[r2SCAN] ThIn (Cmcm): net transport spin polarization along the majority-spin direction = 8 %, smallest unscreened plasma frequency for any polarisation direction = 2.41 eV, largest plasma energy ħω_p along any direction = 4.23 eV, resistivity–mean free path product = 19.7 10⁻¹⁶ Ω m², resistivity × electron MFP, best axis = 11.4 10⁻¹⁶ Ω m², ρ0λ along the worst transport axis = 34.1 10⁻¹⁶ Ω m²
[r2SCAN+U+rVV10] WF5 (C2/c) (remark: the magnetic order is undecided): max. atomic moment = 0.42 μB, volume magnetization μ0M = 0.15 T, FM stabilisation energy against the most favourable competing order = 0.0 meV per magnetic atom
[r2SCAN] LuNiGa4 (Cmcm): magnetic moment = 0.00 μB per atom
[HSE06] SrTa2O6 (P-31m): calculated band-gap energy = 6.05 eV [measured: SrTa2O6 (Pnma): band gap 4.4 eV (powder, diffuse-reflection absorption spectroscopy)]